Reported measurements

TaB2 (C32, P6/mmm, 3 atoms per cell, 73 at% B, quenched) by measurement -> unit cell volume 26.71 Å³
Ce3Al (hexagonal, Ni3Sn type, P63/mmc, 8 atoms per cell) by measurement -> unit cell volume 234.2 Å³
ErAu (Pm-3m, 2 atoms per cell, diffraction) by measurement -> unit cell volume 43.87 Å³
V3Si (Pm-3n, 8 atoms per cell) by measurement -> unit cell volume 104.5 Å³
Fe2TiO4 (spinel, Fd-3m, 56 atoms per cell) by measurement -> unit cell volume 614.1 Å³
CuCo2S4 (carrollite, Fd-3m, Z = 8) by measurement -> unit cell volume 849.8 Å³
C4H9N4Sb (P-1, Z = 2, 213 K, diffraction) by measurement -> unit cell volume 392.2 Å³
Ti5Ge3 (Mn5Si3 type (D8_8), P63/mcm, 16 atoms per cell, X-ray diffraction) by measurement -> unit cell volume 258.5 Å³
Rb2PdF6 (cubic, Fm-3m, Z = 4, X-ray powder diffraction) by measurement -> unit cell volume 629.4 Å³
LiMgAs (antifluorite type, F-43m, 12 atoms per cell) by measurement -> unit cell volume 240.9 Å³
ZrBr (R-3m, hexagonal axes, Z = 6, powder, X-ray diffraction) by measurement -> unit cell volume 298.9 Å³
Cr (bcc, Im-3m, 2 atoms per cell, 298 K) by measurement -> unit cell volume 24.39 Å³